| compound | space group | case | theory | remark | result | measured |
|---|---|---|---|---|---|---|
| SrCuCrTe3 | P2_1/m | - | HSE06 hybrid DFT | - | theoretical minimum direct energy gap 0.54 eV | - |
| C6H8N2O | P2_1/c | - | r2SCAN+rVV10 | - | EFG tensor eigenvalue V_zz for O 15.8 ×10²¹ V/m²; quadrupole asymmetry parameter for oxygen 1; abs(C_Q) for O 9.77 MHz; highest NQR transition frequency for O 2.59 MHz | - |
| MgTe | F-43m | Mg vacancy, in the growth that favours it most | r2SCAN+rVV10 with HSE06 band edges | - | formation energy ΔE_f with the Fermi level at the center of the bandgap 1.31 eV | - |
| Na3PuTi2Te6 | C2/m | - | r2SCAN+rVV10 | - | volume per atom 28.6 A^3/atom | - |
| Hf7RuO16 | P1 | - | r2SCAN meta-GGA | - | theoretical band gap 0.72 eV | - |
| ZrW2O8 | P-3m1 | - | GW (G₀W₀@r2SCAN) | - | theoretical minimum direct energy gap 5.86 eV; renormalisation factor Z at the valence-band maximum 0.75; QP weight at the CBM 0.81; theoretical SOC-corrected band gap 5.72 eV; theoretical smallest direct gap including spin–orbit coupling (SOC) 5.72 eV | ZrW2O8 (P213): band gap 4.0 eV |
| ZnMoO4 | I4_1/a | at a pressure of 4 GPa | PET-OMat-S (machine-learned potential) | without LO-TO splitting | highest-frequency Γ mode without LO–TO splitting 788 1/cm | ZnMoO4 (P2/c) at ambient pressure: highest zone-centre phonon 878 cm⁻¹ (powder, FT-Raman) |
| CaB2O4(001) on a Pb2ZrTiO6(110) [perovskite (100)] substrate | - | - | r2SCAN+rVV10 with HSE06 band edges | - | barrier height for holes going from CaB2O4 to Pb2ZrTiO6 -1.26 eV | - |
| Re4S4Te3Se | R3m | +0.5% biaxial strain parallel to (0001) | GGA-PBEsol | - | lowest zone-center optical phonon frequency (negative if imaginary) 86.87 1/cm | - |
| Ni3S2(10-11)/CaSe(100) | - | - | r2SCAN+rVV10 | - | shortest nearest-neighbour distance across the interface 2.46 Å; dipole potential step across the interface 1.20 eV | - |
| Nb2O5 | P-1 | at a pressure of 16 GPa | r2SCAN+rVV10 | - | hole conductivity effective mass (directional harmonic mean) 1.067 m_0 | - |
| Zr2PtAl | Amm2 | - | r2SCAN meta-GGA | - | average Zr Bader charge 1.42 e; average Pt Bader charge -2.66 e; average Al Bader charge -0.18 e | - |
| V2Mn2Ga | I4mm | - | r2SCAN meta-GGA | - | Drude plasma energy ħΩ_p 3.12 eV; root mean square (RMS) electron velocity on the Fermi surface 4.22 ×10⁵ m/s; ρ·λ 26.0 ×10⁻¹⁶ Ω m²; minimum unscreened plasma frequency 0.72 eV; largest intraband plasma frequency 3.79 eV; figure of merit ρλ along the optimal transport axis 17.6 ×10⁻¹⁶ Ω m² | - |
| TeSe2 | P-3m1 | - | r2SCAN+rVV10 | - | bulk-to-shear modulus ratio 1.62; longitudinal speed of sound 3.12 km/s; transverse sound velocity 1.81 km/s; Debye velocity 2.01 km/s; T_Debye 199 K; minimum lattice thermal conductivity κ_min 0.41 W m-1 K-1 | - |
| Nb3Ru2 | P4/mmm | - | r2SCAN meta-GGA | - | d ln μ/d ln V of the magnetic moment μ 5.85 | - |
| Ca7BeV4O12 | P3m1 | - | HSE06 hybrid DFT | - | volumetric mass density 3.94 g/cm³; energy above the lowest-energy combination of other phases 104 meV atom⁻¹ | - |
| RbPd(SO4)2 | P-1 | - | r2SCAN meta-GGA | - | EFG tensor eigenvalue V_zz for Rb -2.21 ×10²¹ V/m²; quadrupole asymmetry parameter for rubidium 0.26; abs(C_Q) for Rb 7.14 MHz; highest NQR transition frequency for Rb 3.61 MHz; EFG tensor eigenvalue V_zz for S -4.38 ×10²¹ V/m²; quadrupole asymmetry parameter for sulfur 0.91 | - |
| TaNb3Co4P4 | Pm | at a pressure of 9 GPa | r2SCAN meta-GGA | - | volume per atom 12.2 A^3/atom | - |
| Sc2Pd3ZnSi4 | P-4m2 | on the lattice of Y2Pd3ZnSi4 | r2SCAN meta-GGA | - | bulk elastic modulus 102 GPa | - |
| YPt6Zn | P4/mmm | - | r2SCAN meta-GGA | - | Y 4d orbital occupancy per atom 2.3; E_F-referenced center of mass of the occupied Y 4d partial DOS -3.30 eV; Pt 5d orbital occupancy per atom 9.0; E_F-referenced center of mass of the occupied Pt 5d partial DOS -3.18 eV; Zn 3d orbital occupancy per atom 10; E_F-referenced center of mass of the occupied Zn 3d partial DOS -7.06 eV | - |
| Ba4Bi3CuO12 | I4/mmm | - | r2SCAN+U | - | Ba 5p orbital occupancy per atom 5.9; E_F-referenced center of mass of the occupied Ba 5p partial DOS -11.77 eV; Bi 6s orbital occupancy per atom 1.0; E_F-referenced center of mass of the occupied Bi 6s partial DOS -9.39 eV; Bi 6p orbital occupancy per atom 1.1; E_F-referenced center of mass of the occupied Bi 6p partial DOS -5.08 eV | - |
| Ti9B2N8 | R-3m | - | r2SCAN meta-GGA | - | heat of formation -1.80 eV atom⁻¹ | - |
| rhombohedral BaTiO3(11-20) on a Si(100) substrate, fit 2 | - | - | r2SCAN+rVV10 with HSE06 band edges | - | barrier height for holes going from BaTiO3 to Si -3.06 eV; barrier height for electrons going from Si to BaTiO3 -0.511 eV | - |
| CuTh2(PO4)3 | C2/c | - | r2SCAN meta-GGA | - | theoretical band gap 3.36 eV | - |
| Sr2Au3In2 | Cmcm | - | r2SCAN meta-GGA | - | Drude plasma energy ħΩ_p 3.52 eV; root mean square (RMS) electron velocity on the Fermi surface 5.66 ×10⁵ m/s; ρ·λ 24.7 ×10⁻¹⁶ Ω m²; minimum unscreened plasma frequency 3.14 eV; largest intraband plasma frequency 3.94 eV; figure of merit ρλ along the optimal transport axis 19.9 ×10⁻¹⁶ Ω m² | - |
| Ir4NiCu | P3m1 | - | r2SCAN meta-GGA | - | volumetric mass density 18.34 g/cm³; ⟨d_NN⟩ 2.611 Å; a 2.701 Å; c-axis lattice parameter 12.76 Å; mean Ir-site bond distance (CN = 12) 2.679 Å | - |
| scheelite SrWO4 | I4_1/a | - | r2SCAN + spin-orbit coupling | - | magnitude of the valence-band spin splitting 0.00 meV; α (VB spin splitting) 0.00 eV Å; conduction-band spin splitting 0.00 meV; spin-splitting strength α in the conduction band 0.00 eV Å | - |
| rutile SnO2 | - | Pd-on-Sn substitution | HSE06 hybrid DFT | further charges may be stable | zero-phonon transition energy for electron capture by the q = +1 defect 2.65 eV; relaxation energy E_rel (electron capture, initial charge +1) 0.79 eV; average phonon energy for electron capture in charge state +1 77 meV; Huang–Rhys factor (lower bound) for electron capture in the +1 charge state 10.3; classical electron capture barrier ΔE_b (initial charge +1) 1.11 eV; photoluminescence peak energy for radiative recombination of a conduction-band electron with the defect in charge state +1 1.87 eV | - |
| HfIrPdAl | F-43m | - | r2SCAN meta-GGA | - | perceptual lightness L* 69; CIE a* 8; CIELAB b* 7; chroma (C*_ab) 10 | - |
| GdHgGa | P6_3/mmc | uniaxial [1-100] strain of +1% | GGA-PBEsol | - | a 4.645 Å; c-axis lattice parameter 7.100 Å; volumetric mass density 10.77 g/cm³; ⟨d_NN⟩ 2.846 Å; shortest Ga–X distance (X in the first shell) 2.668 Å; longest Ga bond length in the first coordination shell 2.685 Å | - |
| single-layer WSi2N4 contacted by NiSi2(111) | - | - | r2SCAN+rVV10 with HSE06 band edges | this method failed a lab check: a barrier's change between two contacts, against spectra | n-type Schottky barrier 1.494 eV; p-type Schottky barrier 1.20 eV | - |
| Ca2PdIn6 | P-3m1 | - | r2SCAN meta-GGA | - | modulus of rigidity (G) 14.7 GPa; Young's modulus E 40.6 GPa; Poisson's ratio σ 0.38; volumetric mass density 6.50 g/cm³; hydrostatic bulk modulus 54.1 GPa; universal anisotropy index A^U 1.0 | - |